First-principles data

| crystal | space group | system | theory | remark | result | experiment |
|---|---|---|---|---|---|---|
| antifluorite dipotassium monoxide | - | - | DFT (LDA) | - | Poisson's ratio (Hill average) 0.316; longitudinal speed of sound in a polycrystal 4.740 km/s; transverse speed of sound in a polycrystal 2.457 km/s; elastic Debye temperature 302.8 K | - |
| cesium sodium indium chloride | Fm$\bar{3}$m, #225 | - | r2SCAN+rVV10 | - | vibrational free energy (50 K) 22 meV/atom; vibrational free energy (100 K) 16 meV/atom; vibrational free energy (200 K) -12 meV/atom; vibrational free energy (298 K) -50 meV/atom; vibrational free energy (600 K) -212 meV/atom; vibrational free energy (1000 K) -486 meV/atom | - |
| titanium phosphate dihydrogen phosphate | P2$_1$/c, #14 | - | r2SCAN+rVV10 | - | shear modulus 31.7 GPa; Young's modulus 76.7 GPa; Poisson ratio 0.21; density 2.67 g/cm³; hydrostatic bulk modulus 39.9 GPa; universal anisotropy index 2.1 | Ti(H2PO4)(PO4) (α): density = 2.44 g/cm³ |
| CH6O8P2Pu | P21/c | - | r2SCAN+rVV10 | - | density 4.32 g/cm³ | - |
| ZnZr$_5$ScSb | Immm, #71 | - | r2SCAN+rVV10 | - | formation energy -0.34 eV per atom | - |
| HfCuCsS$_3$ | Cmcm, #63 | (010) facet | DFT-r2SCAN | - | surface ionization energy 1.54 eV | - |
| Pd$_2$Y$_7$S$_2$ | - | (010) slab, about 15 Å thick (on the ordered crystal's own axes) | SG4 | - | density of states within about 0.2 eV of the Fermi level 1.087 states/eV per atom | - |
| Cu2CdSiTeSe3 | Cm | - | DFT-HSE06 | - | lattice thermal conductivity along a at 300 K by the Boltzmann equation in HSE06 3.19 W/(m K); lattice thermal conductivity along b at 300 K by the Boltzmann equation in HSE06 3.19 W/(m K); lattice thermal conductivity along c at 300 K by the Boltzmann equation in HSE06 2.89 W/(m K); free path beyond which half of the heat is carried at 300 K by the Boltzmann equation in HSE06 127.3 nm; mean lattice thermal conductivity with one isotope of each element at 300 K by the Boltzmann equation in HSE06 3.13 W/(m K); share of the heat-carrying phonons' scattering that is by four-phonon collisions at 300 K by the Boltzmann equation in HSE06 15.5 % | - |
| HfTi2V2N5 | I4/mmm | (110) surface, 4.2 Å film | DFT (LDA) | doubtful: it includes the strain energy of another functional's geometry | surface energy 1.78 J/m² | - |
| LaGaAl | P-6m2 | - | DFT-PBEsol | - | bulk modulus 69 GPa | - |
| In$_5$Co$_6$Mn | Cmmm, #65 | - | DFT-r2SCAN | - | volume 14.8 Å³ per atom | - |
| Zn2TeSe | P-4m2 | Se on Zn's site, in the growth that favours it most | r2SCAN+rVV10 with HSE06 band edges | further charges may be stable | formation energy with Fermi level at valence band top (charge +2) 2.04 eV; formation energy with Fermi level at valence band top (charge +1) 1.98 eV; formation energy with Fermi level at valence band top (charge 0) 2.18 eV; formation energy with Fermi level at valence band top (charge -1) 3.63 eV; formation energy with Fermi level at valence band top (charge -2) 4.93 eV | - |
| double perovskite HoBa$_2$SbO$_6$ | - | holes | r2SCAN + spin-orbit coupling | - | Seebeck coefficient at 300 K (doping 1e+18 per cm³) 749 μV/K; Seebeck coefficient at 300 K (doping 1e+19 per cm³) 551 μV/K; Seebeck coefficient at 300 K (doping 1e+20 per cm³) 354 μV/K; Seebeck coefficient at 300 K (doping 1e+21 per cm³) 166 μV/K | - |
| AgLi$_2$P | Cmcm, #63 | - | PET-OMAD-S (machine-learned potential) | without LO-TO splitting | highest zone-center phonon frequency 415 cm⁻¹ | - |
| B20 nickel monosilicide | P2$_1$3, #198 | no spin | DFT-r2SCAN | - | volume 11.1 Å³ per atom | NiSi (Pnma): volume = 12.10 Å³/atom (diffraction) |
| Ag$_5$NaCl$_8$ | I$\bar{4}$, #82 | - | r2SCAN+rVV10 | - | field gradient Vzz (Na) 1.14 ×10²¹ V/m²; field gradient's asymmetry (Na) 0.00; quadrupole coupling size (Na) 2.87 MHz; highest NQR line (Na) 1.44 MHz | - |
| Cu$_2$SiTe$_3$ | Cc, #9 | (11$\bar{1}$) facet, top layer 2 Te, then CuSi, from the bulk band edges | DFT-HSE06 | - | surface electron affinity 4.01 eV | - |
| In$_5$AgY | P4/mmm, #123 | - | DFT-r2SCAN | - | interband ε2 (0.5 eV) 89; interband ε2 (0.75 eV) 61; interband ε2 (1 eV) 40; interband ε2 (1.25 eV) 37; interband ε2 (1.5 eV) 30; interband ε2 (2 eV) 22 | - |
| Cd$_9$Se$_3$Te$_5$S | P31m, #157 | middle pair | DFT (LDA) | - | theoretical gap between filled and empty levels 0.113 eV | - |
| BaSnSi2O6 | Cmcm | at 600 K | DFT-r2SCAN | - | frequency below which heat is carried (50%) 58 cm-1; frequency below which heat is carried (90%) 591 cm-1 | - |
| BaLaAlTiO6 | F-43m | - | DFT-HSE06 | - | theoretical band gap 4.52 eV | - |
| CaAgGe2 | Pnma | - | MACE-MPA-0 (machine-learned potential) | - | shear modulus (Hill average) 22.47 GPa; Young's modulus (Hill average) 58.68 GPa; Poisson's ratio (Hill average) 0.306; longitudinal speed of sound in a polycrystal 3.800 km/s; transverse speed of sound in a polycrystal 2.009 km/s; elastic Debye temperature 239.1 K | - |
| BiPd$_9$Ca$_2$ | P4/mmm, #123 | neutral point defect Va$_\text{Pd}$ (site 2 of 4), 24-atom cell | DFT-PBEsol | - | density of states within about 0.4 eV of the Fermi level 0.623 states/eV per atom | - |
| CaMnSn | P4/nmm | - | DFT-r2SCAN | - | electron mass (in the ab plane) 0.57 m_e; electron mass (along c) 0.84 m_e | - |
| Ga$_2$PtRhFe$_2$Ti$_2$ | P$\bar{4}$m2, #115 | - | DFT-r2SCAN | - | field gradient Vzz (Ga) -0.77 ×10²¹ V/m²; field gradient's asymmetry (Ga) 0.80; quadrupole coupling size (Ga) 3.19 MHz; highest NQR line (Ga) 1.76 MHz | - |
| RhBa$_4$O$_6$ | R$\bar{3}$c, #167 | (10$\bar{1}$1) facet, top layer a half layer of Rh, then 2 O, from the bulk band edges | DFT-HSE06 | - | surface ionization energy 4.00 eV | - |
| Mg$_2$SeS | I$\bar{4}$2d, #122 | - | DFT-r2SCAN | - | elastic constant (C11) 68.8 GPa; elastic constant (C12) 47.5 GPa; elastic constant (C13) 47.5 GPa; elastic constant (C33) 68.6 GPa; elastic constant (C44) 29.0 GPa; elastic constant (C66) 28.7 GPa | - |
| Zn$_8$Mg$_3$Y | P3m1, #156 | - | DFT-r2SCAN | - | field gradient Vzz (Y) -2.13 ×10²¹ V/m²; field gradient's asymmetry (Y) 0.00 | - |
| InAu$_2$ | I4/mmm, #139 | - | MACE-MPA-0 (machine-learned potential) | - | shear modulus (Hill average) 16.01 GPa; Young's modulus (Hill average) 45.39 GPa; elastic constant C11 92.93 GPa; elastic constant C12 76.21 GPa; elastic constant C13 85.62 GPa; elastic constant C33 207.9 GPa | - |
| ThNa$_2$K$_2$O$_4$ | C2/m, #12 | - | DFT-HSE06 | - | theoretical least direct gap 3.36 eV; theoretical band gap with spin-orbit coupling 3.23 eV; theoretical least direct gap with spin-orbit coupling 3.25 eV | - |
| ScBaRbSi$_3$O$_9$ | P2$_1$/c, #14 | point defect K$_\text{Ba}$, in the growth that favours it most | r2SCAN with HSE06 band edges | further charges may be stable | formation energy with Fermi level in mid gap -0.79 eV | - |
| C$_{12}$H$_{12}$CuN$_2$O$_6$ | Cc, #9 | - | r2SCAN+rVV10 | - | elastic constant (C44) 25.8 GPa; elastic constant (C55) 13.0 GPa; elastic constant (C66) 12.5 GPa; elastic constant (C15) 7.9 GPa; elastic constant (C25) 18.0 GPa; elastic constant (C35) 11.8 GPa | - |